crystal & symmetry & experiment & functional & result \\
\hline
Ni$_{5}$Sc$_{4}$Ti & #123 & - & r²SCAN & modulus of rigidity (G) 47.4 GPa; tensile modulus 126 GPa; Poisson's ratio ν 0.33; crystal density 5.71 g/cc; K 125 GPa; universal elastic anisotropy index 0.03 \\
MgCu4Sn-type LaMgNi$_{4}$ & - & - & r²SCAN & modulus of rigidity (G) 48.0 GPa; tensile modulus 127 GPa; Poisson's ratio ν 0.32; crystal density 7.45 g/cc; K 118 GPa; universal elastic anisotropy index 0.20 \\
Rb2Cu2ThTe4 & C2/m & - & r²SCAN+rVV10 & modulus of rigidity (G) 16.2 GPa; tensile modulus 41.6 GPa; Poisson's ratio ν 0.28; crystal density 6.01 g/cc; K 31.6 GPa; universal elastic anisotropy index 0.58 \\
H$_{2}$KO$_{2}$Rb & #87 & - & r²SCAN+rVV10 & modulus of rigidity (G) 12 GPa; tensile modulus 31 GPa \\
AgLaO$_{3}$ & #62 & - & r²SCAN & modulus of rigidity (G) 40 GPa; tensile modulus 107 GPa \\
Ca$_{3}$O$_{4}$Zn & #8 & - & r²SCAN & modulus of rigidity (G) 30 GPa; tensile modulus 82 GPa \\
MgPdPtSn & F-43m & - & r²SCAN & modulus of rigidity (G) 36.8 GPa; tensile modulus 102 GPa; Poisson's ratio ν 0.38; crystal density 11 g/cc; K 140 GPa; universal elastic anisotropy index 3.7 \\
C30H32N2 & P-1 & - & r²SCAN+rVV10 & modulus of rigidity (G) 4.2 GPa; tensile modulus 11.1 GPa; Poisson's ratio ν 0.33; crystal density 1.23 g/cc; K 10.7 GPa; universal elastic anisotropy index 6.8 \\
antiperovskite CInLa$_{3}$ & - & - & r²SCAN & modulus of rigidity (G) 39 GPa; tensile modulus 96 GPa \\
CuPtZn$_{3}$ & #15 & - & r²SCAN & modulus of rigidity (G) 42.4 GPa; tensile modulus 116 GPa; Poisson's ratio ν 0.37; crystal density 11.2 g/cc; K 148 GPa; universal elastic anisotropy index 2.6 \\
As$_{3}$Sr$_{4}$ & #55 & - & r²SCAN+rVV10 & modulus of rigidity (G) 24.7 GPa; tensile modulus 61.0 GPa; Poisson's ratio ν 0.24; crystal density 4.50 g/cc; K 38.2 GPa; universal elastic anisotropy index 0.16 \\
trimagnesium dibismuthide (Mg$_{3}$Bi$_{2}$) & #167 & Mg3Bi2 (P-3m1): shear modulus 13.4 GPa (resonant ultrasound spectroscopy), Young's modulus 36 GPa (by resonant ultrasound spectroscopy), density 5.945 g/cm³ (298 K); Mg3Bi2 (trigonal CaAl2Si2-type, P-3m1): bulk modulus 37 GPa (300 K, equation of state fit to powder XRD) & r²SCAN+rVV10 & modulus of rigidity (G) 18.6 GPa; tensile modulus 47.7 GPa; Poisson's ratio ν 0.28; crystal density 5.72 g/cc; K 34.2 GPa; universal elastic anisotropy index 0.80 \\
ScRh2In & Fm-3m & - & r²SCAN & modulus of rigidity (G) 81.0 GPa; tensile modulus 209 GPa; Poisson's ratio ν 0.29; crystal density 9.30 g/cc; K 166 GPa; universal elastic anisotropy index 0.07 \\
Ca$_{3}$O$_{12}$SrV$_{4}$ & #6 & - & r²SCAN+U & modulus of rigidity (G) 96.4 GPa; tensile modulus 246 GPa; Poisson's ratio ν 0.27; crystal density 4.57 g/cc; K 181 GPa; universal elastic anisotropy index 0.13 \\
half-Heusler BiHfIr & #216 & - & r²SCAN+rVV10 & modulus of rigidity (G) 64 GPa; tensile modulus 169 GPa \\
Eu$_{5}$HSn$_{3}$ & #140 & - & r²SCAN & modulus of rigidity (G) 25.9 GPa; tensile modulus 63.0 GPa; Poisson's ratio ν 0.22; crystal density 6.90 g/cc; K 36.3 GPa; universal elastic anisotropy index 0.52 \\